Simulation summary

According to r²SCAN+SOC, holes in BaMg2Ge2 (space group I4/mmm) (remark: The undoped crystal's own electrons and holes change the coefficient by 10 μV/K or more up to 10²⁰ per cm³ at 300 K, up to 10²¹ at 600 K and up to 10²¹ at 900 K, and the second set's often at heavier doping and lower temperature too. Those values, of which some even have their sign reversed, hang on the overlap, and on giving electrons and holes the same relaxation time. r2SCAN can close a real gap. HSE06 gives these bands no gap) has a Seebeck coefficient (1e+18 cm⁻³ doping, 300 K) of -1 μV K⁻¹, a Seebeck coefficient (1e+19 cm⁻³ doping, 300 K) of -1 μV K⁻¹, a Seebeck coefficient (1e+20 cm⁻³ doping, 300 K) of 1 μV K⁻¹ and a Seebeck coefficient (1e+21 cm⁻³ doping, 300 K) of 10 μV K⁻¹. According to GAM, orthorhombic In3AlAs2Sb2 (space group Pmm2) (ε_[010] = +1%, uniaxial) has a minimum optical phonon frequency ω_min at the Γ point (imaginary modes negative) of 41.65 1/cm. At the r²SCAN+rVV10 level, InSe on MoO3 (remark: unreliable, as it has next to no gap) shows an Eb of 8.96 meV/Å² and an interface dipole (ID) of -0.769 eV. At the PBEsol level, orthorhombic BeCdZn2S4 (space group Amm2) shows a low-frequency dielectric constant of 9. At the r²SCAN+SOC level, n-type carriers in monoclinic TlIn3S5 (space group C2/m) shows a Seebeck coefficient (1e+18 cm⁻³ doping, 600 K) of -642 μV K⁻¹, a Seebeck coefficient (1e+19 cm⁻³ doping, 600 K) of -444 μV K⁻¹, a Seebeck coefficient (1e+20 cm⁻³ doping, 600 K) of -255 μV K⁻¹ and a Seebeck coefficient (1e+21 cm⁻³ doping, 600 K) of -99 μV K⁻¹. According to HSE06, the (0001) surface of rhombohedral Bi2(SO4)3 (dibismuth trisulfate) (space group R-3) (Bi-terminated, with 3 O beneath, from the bulk band edges) has a surface ionization potential (IP) of 8.3 eV. Experiment gives MnFeAs (Cu2Sb type, P4/nmm) an ordered moment of 3.6 μB (for Mn, M(II) site, mainly Mn). According to HSE06, hexagonal MnFeAs (space group P-62m) has a density of states within about 0.2 eV of the Fermi energy of 0.272 states/eV per atom, a spin polarization near EF of 23.49 % and a largest local spin magnetic moment μ_spin of 3.841 Bohr magnetons. At the r²SCAN+rVV10 level, the (11-21) surface of YbCd2Sb2 (space group P-3m1) (ending in Cd over Sb) shows an out-of-plane displacement of outer cadmium atoms (positive away from the slab centre) of -0.51 Å. At the r²SCAN+rVV10 level, SiO2(100) [I-42d] on GeTe(11-20) [R3m] shows a minimum atom–atom distance between film and substrate of 1.80 Å. According to r2SCAN, GdTcRhSi2 (space group I-4m2) has a net magnetization of 1.02 T and a spin polarization P at the Fermi energy of -16 %. At the r²SCAN+U level, CuNbO3 (space group R3c) shows a D_calc of 6.08 g/cm³ and a ΔE vs. competing phases of 53 meV per atom. At the r²SCAN with HSE06 band edges level, Al incorporated on the Si sublattice (AlSi) in FeSi-type ruthenium monosilicide (space group P2_13) shows an ε(-/0) − Ev of 0.01 eV and an Ec − ε(-/0) of 0.73 eV. When unstrained Ag (Fm-3m) is measured, the band gap is 0 eV (a metal, no gap). According to HSE06, Ag (space group Fm-3m) (-1.5% biaxial strain in the (110) plane) has a theoretical band-gap energy of 0.0 eV. According to HSE06+SOC, n-type carriers in rhombohedral Sb2Te2Se (space group R3m) has a (PF/τ)_max (300 K) of 20 ×10¹⁰ W/(m K² s), a (PF/τ)_max (600 K) of 54 ×10¹⁰ W/(m K² s) and a (PF/τ)_max (900 K) of 89 ×10¹⁰ W/(m K² s). At the r²SCAN with HSE06 band edges level, Li vacancy in LiAsF6 (space group R-3) (remark: further charges may be stable) shows an unpaired electron count at charge 0 of 1 and an unpaired electron count at charge -1 of 0.00. At the r²SCAN+rVV10 level, orthorhombic RbU2Se5 (space group Immm) shows a net spin moment of 0.0 μB per atom.